[r²SCAN] tetragonal BaSr2In2O6 (space group I4/mmm): magnitude of CQ(Sr) = 67.6 MHz, highest pure quadrupole resonance frequency of strontium = 11.3 MHz, Vzz(In) = 4.08 ×10²¹ V/m², EFG asymmetry parameter η at the In site = 0.00, magnitude of CQ(In) = 76.2 MHz, highest pure quadrupole resonance frequency of indium = 12.7 MHz
[HSE] orthorhombic Ru2Si3: calculated energy gap = 1.09 eV [experimental value: band gap 0.84 eV (single crystal, photothermal deflection spectroscopy)]
[Boltzmann equation in r2SCAN+D4] trigonal PtAl2V2Te7 (space group P3m1), temperature: 300: r2SCAN+vdW average phonon linewidth-to-frequency ratio at 300 K = 0.5 %, fraction of the phonon thermal conductivity carried by interband tunneling at 300 K (r2SCAN BTE) = 0.00 %
[GGA-PBEsol] IrCu2 (space group Immm): softest optical mode frequency at q = 0 (negative if unstable) = 134.3 1/cm, electron-phonon coupling constant λ = 0.285, average distance an electron travels between collisions at 300 K = 12.02 nm
[r2SCAN+rVV10] Ra3PI2 (space group C2/m): average volume per atom = 43.7 A^3/atom
[r2SCAN with HSE06 band edges] Hf3Ni4Bi4 (space group I-42m), O on Bi's site, site 4c at 0 0.5 0 (remark: further charges may be stable): 0–0 transition energy for hole capture starting from charge state -1 = 0.39 eV, lattice relaxation energy for hole capture by the -1 charge state = 0.04 eV, photoluminescence peak energy for radiative recombination of a valence-band hole with the defect in charge state -1 = 0.35 eV, emission FWHM at 300 K for hole capture in charge state -1 = 0.11 eV
[r2SCAN+U] BiCoO3 (space group Pnma): electron occupation of the 6s subshell per bismuth atom = 1.8, band center ε_6s − E_VBM of occupied Bi states = -8.62 eV, electron occupation of the 6p subshell per bismuth atom = 1.3, band center ε_6p − E_VBM of occupied Bi states = -4.18 eV, electron occupation of the 3d subshell per cobalt atom = 6.8, band center ε_3d − E_VBM of occupied Co states = -5.07 eV
[r²SCAN] Pd: average volume per atom = 15.0 A^3/atom [experimental value: volume 14.75 Å³/atom (diffraction)]
[PET-OMAD-S (machine-learned potential)] hexagonal Nb5Ga4 (space group P63/mcm), lithium atom occupying a gallium lattice site (Li_Ga) (9-fold site), 1 in 16: substitution energy E_sub = 2.12 eV
[HSE] VCrO3 (space group R-3c), random alloy: calculated energy gap = 2.62 eV
[r²SCAN] tetragonal MgTiPt4Zn2 (space group P4/mmm): mean Bader charge on magnesium atoms = 1.64 e, mean Bader charge on titanium atoms = 1.65 e, mean Bader charge on platinum atoms = -1.10 e, mean Bader charge on zinc atoms = 0.55 e
[r²SCAN] monoclinic LiDyW2O8 (space group P2/c): Pugh ratio (K/G) = 2.57, longitudinal speed of sound = 4.27 km s⁻¹, shear wave velocity = 2.16 km s⁻¹, mean acoustic wave velocity = 2.42 km s⁻¹, Debye temperature θD = 314 K, minimum phonon thermal conductivity = 0.91 W/m·K
[PBEsol+DMFT] cubic Co11Pb5 (space group Pm-3m): maximum long-time d-shell magnetic moment in the paramagnetic phase = 1.825 μ_B, largest instantaneous d-shell magnetic moment = 1.948 μ_B
[r²SCAN] hexagonal BaAl(BO3)F2 (space group P-62c) (remark: signs depend on the cell's orientation): piezoelectric stress coefficient e11 = 0.13 C m⁻²
[r2SCAN+rVV10 shifted to the HSE06 gap] orthorhombic Na4BaBr6 (space group Cmcm): n (E ∥ a, λ = 589 nm) = 1.78, b-axis refractive index at 589 nm = 1.77, refractive index nc at 589 nm = 1.76
[r²SCAN] monoclinic Ba3H2As4O14 (space group C2/c): electron occupation of the 4p subshell per arsenic atom = 1.2, band center ε_4p − E_VBM of occupied As states = -4.25 eV, electron occupation of the 2p subshell per oxygen atom = 5.0, band center ε_2p − E_VBM of occupied O states = -2.04 eV
[r²SCAN] orthorhombic Mg5RhAu2 (space group Pbam): reflectivity at 450 nm = 64 %, reflectivity at 550 nm = 68 %, reflectivity at 633 nm = 70 %, reflectivity at 650 nm = 71 %
[PBEsol0] C8H6O4 (space group P-1), at 1 GPa: calculated minimum direct energy gap = 4.337 eV
[r2SCAN+rVV10 shifted to the HSE06 gap] triclinic C30H32N6NiO4P2S4 (space group P-1): calculated blueshift of the absorption onset from the bandgap = 0.57 eV, α_dir(589 nm) = 0.00 per μm, photovoltaic efficiency limit of a 0.5 μm film from direct optical transitions = 7.7 %
[r2SCAN + SOC] rhombohedral NaSr3TaO6 (space group R-3c), p-type carriers: thermopower at 600 K for a doping level of 1e+18 cm⁻³ = 818 μV K⁻¹, thermopower at 600 K for a doping level of 1e+19 cm⁻³ = 620 μV K⁻¹, thermopower at 600 K for a doping level of 1e+20 cm⁻³ = 422 μV K⁻¹, thermopower at 600 K for a doping level of 1e+21 cm⁻³ = 226 μV K⁻¹
[r²SCAN] ilmenite-type MgSnO3: enthalpy of formation = -2.31 eV per atom
[r2SCAN+rVV10] ZrGeTe4 (space group Cmc21), at 300 K: frequency at 50% cumulative lattice thermal conductivity for 100 nm grains = 43 1/cm, frequency at 90% cumulative lattice thermal conductivity for 100 nm grains = 81 1/cm
[GFN1-xTB (tight binding)] monoclinic Ge3Si2C (space group Cm), at 6 GPa: average volume per atom = 17.8 A^3/atom
[r2SCAN+U] monoclinic Zn2NiPaO6 (space group C2/c): total magnetic moment per atom = 0.10 μB per atom
[r²SCAN] tetragonal AlCrTaO6 (space group P42nm), (100)-oriented surface, terminated by 3 O over AlCrTa, from the bulk band edges: valence band maximum below the vacuum level = 6.68 eV
[r²SCAN] monoclinic Ta3Nb4Mo4 (space group C2/m): Nb–Mo nearest-neighbor distance = 2.72 Å, Ta–Mo nearest-neighbor distance = 2.73 Å
[r2SCAN+U] orthorhombic Sr2Mn2O5 (space group Pbam): total magnetic moment per atom = 0.00 μB per atom
[r2SCAN+rVV10] trigonal Se, at 300 K: lattice contribution to the thermal conductivity along a within one grain of size 100 nm = 0.85 W/m·K, single-grain lattice thermal conductivity κl (b axis, 100 nm grain) = 0.85 W/m·K, phonon thermal conductivity in the c direction inside one 100 nm grain = 4.0 W/m·K
[r²SCAN] MgPdTe (space group C2): Vzz(Te) = -9.60 ×10²¹ V/m², EFG asymmetry parameter η at the Te site = 0.55
[r²SCAN] monoclinic Sr2OsN4 (space group P21/m): enthalpy of formation = -0.62 eV per atom
[phonons alone in r2SCAN, at 300 K] NiGaGe (space group F-43m): conduction-electron mean free path at 300 K calculated with r2SCAN plus any correction for spin-orbit interaction = 10.0 nm, resistivity due to electron-phonon scattering at 300 K = 9.58 μΩ cm
[r²SCAN] orthorhombic FeNi2Au (space group Pmmm): ⟨ε2^inter⟩ (800–2500 nm) = 35